r²SCAN predicts that tetragonal NaPrTiO$_{4}$ (P4/nmm) has a vibrational entropy (50 K) of 11.2 J/(mol K), a vibrational entropy (100 K) of 43.4 J/(mol K), a vibrational entropy (200 K) of 107.8 J/(mol K), a vibrational entropy (298 K) of 158.9 J/(mol K), a vibrational entropy (600 K) of 266.0 J/(mol K) and a vibrational entropy (1000 K) of 352.1 J/(mol K).

r²SCAN gives YbPdSb (F-43m) an energy above hull of 29 meV/atom, a cohesive energy of 3.93 eV/atom, a states at Fermi level of 2.14 per eV per atom, an unenhanced Sommerfeld coefficient of 15.15 mJ/(mol K²), a density of 9.40 g/cm³ and a formation energy with spin-orbit coupling of -1.063 eV/atom. When it is measured, the Sommerfeld coefficient is 471 mJ/(mol K²) (heavy-fermion low-temperature C/T).

r²SCAN predicts that La2SiO5 (C2/c) has a volume at 300 K of 15.60 Å³/atom, a density at 300 K of 5.14 g/cm³, a static bulk modulus of 70 GPa, a bulk modulus at 0 K of 69 GPa, a bulk modulus at 300 K of 68 GPa and a heat capacity at constant pressure at 300 K of 151.2 J/(mol K).

r2SCAN+rVV10 gives tetragonal MgAl$_{2}$Se$_{4}$ (I$\bar{4}$2m) an isochoric heat capacity (50 K) of 47.6 J/(mol K), an isochoric heat capacity (100 K) of 93.8 J/(mol K), an isochoric heat capacity (200 K) of 140.7 J/(mol K), an isochoric heat capacity (298 K) of 157.5 J/(mol K), an isochoric heat capacity (600 K) of 170.1 J/(mol K) and an isochoric heat capacity (1000 K) of 172.9 J/(mol K).

r²SCAN predicts that orthorhombic ordered InP$_{0.8}$As$_{0.2}$ (Imm2) has a lowest optical phonon at the zone centre (negative if imaginary) of 52.13 cm⁻¹, a mean linear thermal expansion coefficient at 300 K of 4.447 10⁻⁶/K, a mean Grüneisen parameter at 300 K of 0.612, a heat capacity at constant pressure at 300 K of 45.74 J/(mol K) and an entropy at 298.15 K of 66.58 J/(mol K).

PBEsol+DMFT gives NbO (Pm-3m) (at 7.5 GPa) an electronic heat capacity coefficient γ of 2.516 mJ/(mol K²). In the lab, NbO (ordered defect NaCl, Pm-3m) at ambient pressure shows a Sommerfeld coefficient of 2.48 mJ/(mol K²).

self-consistent phonons (a learned potential corrected by r2SCAN, on DFT's structure as the potential relaxed it when warm) gives cubic Na$_{8}$Li(CN$_{2}$)$_{3}$(N$_{3}$)$_{3}$ (Pm$\bar{3}$m) (temperature: 10) a vibrational entropy at 10 K by SCPH in a potential corrected to r2SCAN of 0 J/(mol K).

r²SCAN gives orthorhombic SrLuCuS$_{3}$ (Cmcm) a lowest optical phonon at the zone centre (negative if imaginary) of 48.79 cm⁻¹, a mean linear thermal expansion coefficient at 300 K of 14.21 10⁻⁶/K, a mean Grüneisen parameter at 300 K of 1.470, a heat capacity at constant pressure at 300 K of 142.02 J/(mol K) and an entropy at 298.15 K of 201.18 J/(mol K).

r2SCAN+rVV10 gives KSnAsS5 (Pbam) an isochoric heat capacity (50 K) of 59.2 J/(mol K), an isochoric heat capacity (100 K) of 112.8 J/(mol K), an isochoric heat capacity (200 K) of 164.0 J/(mol K), an isochoric heat capacity (298 K) of 181.6 J/(mol K), an isochoric heat capacity (600 K) of 194.4 J/(mol K) and an isochoric heat capacity (1000 K) of 197.6 J/(mol K).

PBEsol+DMFT predicts that hcp elemental iron (Fe) has an electronic heat capacity coefficient γ of 4.236 mJ/(mol K²). As measured, Fe (Im-3m) has a Sommerfeld coefficient of 4.98 mJ/(mol K²) (low temperature, low-temperature heat capacity).

r2SCAN, harmonic gives monoclinic Ti$_{2}$V$_{2}$C$_{3}$ (C2/m) a ratio of the lowest phonon gap's upper edge to its lower (1 if there is no gap) by r2SCAN of 1.38, a zero-point energy by r2SCAN of 81.3 meV per atom and a vibrational entropy at 298 K by r2SCAN of 95.2 J/(mol K).

r²SCAN gives tetragonal SrRhGe$_{3}$ (I4mm) an energy above hull of 0.0 meV/atom, a cohesive energy of 4.38 eV/atom, a states at Fermi level of 0.33 per eV per atom, an unenhanced Sommerfeld coefficient of 3.85 mJ/(mol K²) and a density of 6.75 g/cm³.

r²SCAN gives tetragonal Ba$_{2}$PdGa$_{4}$Ge$_{3}$ (P$\bar{4}$m2) an energy above hull of 85 meV/atom, a cohesive energy of 3.60 eV/atom, a states at Fermi level of 0.32 per eV per atom, an unenhanced Sommerfeld coefficient of 7.6 mJ/(mol K²) and a density of 6.50 g/cm³.

r²SCAN gives alpha-titanium aluminium carbide 312 (Ti3AlC2) a heat capacity at constant pressure at 300 K of 114.0 J/(mol K), a specific heat at 300 K of 0.585 J/(g K) and an electrons part of heat capacity of 1.2 J/(mol K).

r²SCAN gives SrInGa (C2/m) an energy above hull of 55 meV/atom, a cohesive energy of 2.90 eV/atom, a states at Fermi level of 0.24 per eV per atom, an unenhanced Sommerfeld coefficient of 1.71 mJ/(mol K²) and a density of 5.66 g/cm³.

PBEsol+DMFT predicts that PtRuAl2 (Fm-3m) has an electronic heat capacity coefficient γ of 2.628 mJ/(mol K²).

r²SCAN gives trigonal La$_{2}$IrPd$_{3}$In$_{2}$ (P3m1) an energy above hull of 49 meV/atom, a cohesive energy of 4.78 eV/atom, a states at Fermi level of 0.45 per eV per atom, an unenhanced Sommerfeld coefficient of 8.48 mJ/(mol K²), a density of 9.64 g/cm³ and a formation energy with spin-orbit coupling of -0.767 eV/atom.

r2SCAN, harmonic gives double perovskite Ba2YSbO6 (Fm-3m) a vibrational entropy at 298 K by r2SCAN of 249 J/(mol K), a highest phonon at Γ without the LO shift by r2SCAN of 760 cm⁻¹, a most imaginary phonon (negative, or 0 if there is none) by r2SCAN of 0 cm⁻¹, a lowest optical phonon at Γ (negative if imaginary) by r2SCAN of 26 cm⁻¹, a mean phonon frequency by r2SCAN of 296 cm⁻¹ and a zero-point energy by r2SCAN of 55.0 meV per atom.

r2SCAN+rVV10 gives monoclinic PdMo$_{6}$Te$_{6}$ (C2) an energy above hull of 16 meV/atom, a cohesive energy of 4.51 eV/atom, a states at Fermi level of 0.49 per eV per atom, an unenhanced Sommerfeld coefficient of 14.9 mJ/(mol K²), a density of 7.50 g/cm³ and a formation energy with spin-orbit coupling of -0.236 eV/atom.

r²SCAN predicts that ZnSeO4·H2O (C2/c) has a vibrational entropy (50 K) of 12.6 J/(mol K), a vibrational entropy (100 K) of 43.2 J/(mol K), a vibrational entropy (200 K) of 103.5 J/(mol K), a vibrational entropy (298 K) of 153.9 J/(mol K), a vibrational entropy (600 K) of 267.3 J/(mol K) and a vibrational entropy (1000 K) of 364.5 J/(mol K).

PBEsol+DMFT predicts that tetragonal ruthenium monosilicide (RuSi) (P4/nmm) (keeping the PtSi lattice) has an electronic heat capacity coefficient γ of 8.262 mJ/(mol K²).

r2SCAN+rVV10, harmonic predicts that monoclinic Zn$_{2}$Te$_{3}$O$_{8}$ (C2/c) has a top of the phonon spectrum by r2SCAN of 764 cm⁻¹, a vibrational entropy at 298 K by r2SCAN of 296 J/(mol K), a most imaginary phonon (negative, or 0 if there is none) by r2SCAN of 0 cm⁻¹, a mean frequency of Te's vibrations by r2SCAN of 183 cm⁻¹ and a mean force constant of Te by r2SCAN of 434 N/m. Experimentally, Zn2Te3O8 (C2/c) has a standard entropy of 299.3 J/(mol K) (powder, 298.15 K, relaxation calorimetry).

r²SCAN gives a-Co$_{0.73}$B$_{0.15}$Ga$_{0.12}$ (remark: a learned potential made the glass) a vibrational entropy at 300 K of 3.28 k_B per atom and a zero-point energy of 44.4 meV/atom.

r2SCAN+rVV10 predicts that monoclinic Na$_{3}$Pa$_{2}$NpTe$_{6}$ (C2/m) has an energy above hull of 13 meV/atom, a cohesive energy of 4.24 eV/atom, a states at Fermi level of 0.34 per eV per atom, an unenhanced Sommerfeld coefficient of 9.7 mJ/(mol K²), a density of 6.69 g/cm³ and a formation energy with spin-orbit coupling of -1.132 eV/atom.

r²SCAN gives Ca2BeGe2O7 (P-421m) a vibrational entropy (50 K) of 16 J/(mol K), a vibrational entropy (100 K) of 55 J/(mol K), a vibrational entropy (200 K) of 143 J/(mol K), a vibrational entropy (298 K) of 218 J/(mol K), a vibrational entropy (600 K) of 390 J/(mol K) and a vibrational entropy (1000 K) of 533 J/(mol K).

r²SCAN gives Y6C2NTe3 (C2/m) an energy above hull of 46 meV/atom, a cohesive energy of 5.57 eV/atom, a states at Fermi level of 0.26 per eV per atom, an unenhanced Sommerfeld coefficient of 7.3 mJ/(mol K²), a density of 6.03 g/cm³ and a formation energy with spin-orbit coupling of -1.267 eV/atom.

PBEsol+DMFT gives hexagonal ZrRuSi (P$\bar{6}$2m) an electronic heat capacity coefficient γ of 3.444 mJ/(mol K²).

r2SCAN+rVV10 gives monoclinic Lu(OH)$_{2}$Cl (P2$_{1}$/m) an isochoric heat capacity (50 K) of 18.0 J/(mol K), an isochoric heat capacity (100 K) of 43.8 J/(mol K), an isochoric heat capacity (200 K) of 78.0 J/(mol K), an isochoric heat capacity (298 K) of 97.8 J/(mol K), an isochoric heat capacity (600 K) of 121.2 J/(mol K) and an isochoric heat capacity (1000 K) of 130.8 J/(mol K).

PBEsol+DMFT predicts that hexagonal ZrNi$_{6}$Ge$_{6}$ (P6/mmm) has an electronic heat capacity coefficient γ of 24.70 mJ/(mol K²).

PBEsol+DMFT predicts that AgCo3CuAl3 (P4mm) has an electronic heat capacity coefficient γ of 99.20 mJ/(mol K²).

r²SCAN predicts that tetragonal FeRh$_{15}$Ir$_{4}$ (P4/mmm) has an energy above hull of 18 meV/atom, a cohesive energy of 5.77 eV/atom, a states at Fermi level of 1.05 per eV per atom, an unenhanced Sommerfeld coefficient of 49.4 mJ/(mol K²), a density of 14.29 g/cm³ and a formation energy with spin-orbit coupling of -0.035 eV/atom.

r²SCAN gives Pd4S (P-421c) a volume at 300 K of 15.13 Å³/atom, a density at 300 K of 10.05 g/cm³, a static bulk modulus of 156 GPa, a bulk modulus at 0 K of 152 GPa, a bulk modulus at 300 K of 143 GPa and a heat capacity at constant pressure at 300 K of 125.0 J/(mol K). Experimentally, it has a density of 10.27 g/cm³ (single crystal, 298 K) and a heat capacity of 120 J/(mol K) (298.15 K, adiabatic calorimetry).